DFT results

URbO₃Cl [P2₁/m], evaluated at temperature T = 300 K | r2SCAN | κL along a 0.62 W/m·K | κL,b 2.1 W/m·K | lattice thermal conductivity along [001] 0.37 W/m·K
lead-tin yellow type I (Pb₂SnO₄) [P4₂/mbc], evaluated at temperature T = 600 K | r2SCAN | κL along a 1.4 W/m·K | κL,b 1.4 W/m·K | lattice thermal conductivity along [001] 2.5 W/m·K
hexagonal GaTe [P63/mmc], at 600 K | r²SCAN+rVV10 | phononic part of the thermal conductivity 5.5 W/m·K | phonon thermal conductivity of the isotopically pure crystal 5.6 W/m·K | lattice thermal conductivity of a polycrystal with 100 nm grains 3.4 W/m·K | phonon thermal diffusivity Dph 4.0 mm²/s | CV 1.35 MJ/(m³ K) | heat-capacity-weighted anharmonic linewidth-to-frequency ratio in percent 1.7
InAgGeS₄ [I-4], evaluated at temperature T = 300 K | r²SCAN+rVV10 | κL along a 1.8 W/m·K | κL,b 1.8 W/m·K | lattice thermal conductivity along [001] 2.0 W/m·K
SrZnNiF6 [P-31c], at 300 K | r²SCAN+U | κL along a 3.8 W/m·K | κL,b 3.8 W/m·K | lattice thermal conductivity along [001] 3.0 W/m·K
In₆TeO₁₂ [R-3], evaluated at temperature T = 300 K | r2SCAN | κL along a 4.6 W/m·K | κL,b 4.6 W/m·K | lattice thermal conductivity along [001] 6.2 W/m·K
Ba₂PdP₂O₈ [C2/m], evaluated at temperature T = 600 K | r2SCAN | phononic part of the thermal conductivity 1.9 W/m·K | phonon thermal conductivity of the isotopically pure crystal 1.9 W/m·K | lattice thermal conductivity of a polycrystal with 100 nm grains 1.6 W/m·K | phonon thermal diffusivity Dph 0.86 mm²/s | CV 2.24 MJ/(m³ K) | heat-capacity-weighted anharmonic linewidth-to-frequency ratio in percent 4.5
Zn₂Sr₂Sb₂O [P6₃/mmc], evaluated at temperature T = 300 K | r2SCAN | phononic part of the thermal conductivity 3.5 W/m·K | phonon thermal conductivity of the isotopically pure crystal 3.5 W/m·K | lattice thermal conductivity of a polycrystal with 100 nm grains 2.7 W/m·K | phonon thermal diffusivity Dph 2.2 mm²/s | CV 1.62 MJ/(m³ K) | heat-capacity-weighted anharmonic linewidth-to-frequency ratio in percent 1.9
ScYOSe₂ [P4/nmm], evaluated at temperature T = 300 K | r2SCAN | κL along a 8.5 W/m·K | κL,b 8.5 W/m·K | lattice thermal conductivity along [001] 2.0 W/m·K
NiBaO₂ [Cmcm], evaluated at temperature T = 300 K | r²SCAN+U | κL along a 2.6 W/m·K | κL,b 2.7 W/m·K | lattice thermal conductivity along [001] 12 W/m·K
SrP₈N₁₄ [Cmcm], evaluated at temperature T = 600 K | r2SCAN | phononic part of the thermal conductivity 9.0 W/m·K | phonon thermal conductivity of the isotopically pure crystal 9.0 W/m·K | lattice thermal conductivity of a polycrystal with 100 nm grains 7.4 W/m·K | phonon thermal diffusivity Dph 3.1 mm²/s | CV 2.86 MJ/(m³ K) | heat-capacity-weighted anharmonic linewidth-to-frequency ratio in percent 1.4
MnAl2Se3S [P1], at 300 K | r2SCAN | phononic part of the thermal conductivity 7.6 W/m·K | phonon thermal conductivity of the isotopically pure crystal 7.7 W/m·K | lattice thermal conductivity of a polycrystal with 100 nm grains 3.7 W/m·K | phonon thermal diffusivity Dph 4.9 mm²/s | CV 1.53 MJ/(m³ K) | heat-capacity-weighted anharmonic linewidth-to-frequency ratio in percent 0.98
51R-silicon carbide [R3m], evaluated at temperature T = 600 K | r2SCAN | phononic part of the thermal conductivity 140 W/m·K | phonon thermal conductivity of the isotopically pure crystal 150 W/m·K | lattice thermal conductivity of a polycrystal with 100 nm grains 61 W/m·K | phonon thermal diffusivity Dph 44 mm²/s | CV 3.33 MJ/(m³ K) | heat-capacity-weighted anharmonic linewidth-to-frequency ratio in percent 0.37
cuprous chromite [R-3m], evaluated at temperature T = 300 K | r²SCAN+U | phononic part of the thermal conductivity 66 W/m·K | phonon thermal conductivity of the isotopically pure crystal 69 W/m·K | lattice thermal conductivity of a polycrystal with 100 nm grains 29 W/m·K | phonon thermal diffusivity Dph 23 mm²/s | CV 2.83 MJ/(m³ K) | heat-capacity-weighted anharmonic linewidth-to-frequency ratio in percent 0.87 [expt.: thermal conductivity = 5.5 W/(m K) (polycrystal, 300 K)]
TiAt₂ [P-3m1], evaluated at temperature T = 300 K | r²SCAN+rVV10 | κL along a 4.1 W/m·K | κL,b 4.1 W/m·K | lattice thermal conductivity along [001] 0.76 W/m·K
manganese silicon telluride [P-31c], evaluated at temperature T = 300 K | r²SCAN+rVV10 | phononic part of the thermal conductivity 1.3 W/m·K | phonon thermal conductivity of the isotopically pure crystal 1.4 W/m·K | lattice thermal conductivity of a polycrystal with 100 nm grains 1.0 W/m·K | phonon thermal diffusivity Dph 0.94 mm²/s | CV 1.43 MJ/(m³ K) | heat-capacity-weighted anharmonic linewidth-to-frequency ratio in percent 2.5 [expt.: thermal conductivity = 1.76 W/(m K) (in the basal plane, 300 K, PPMS four-probe thermal transport)]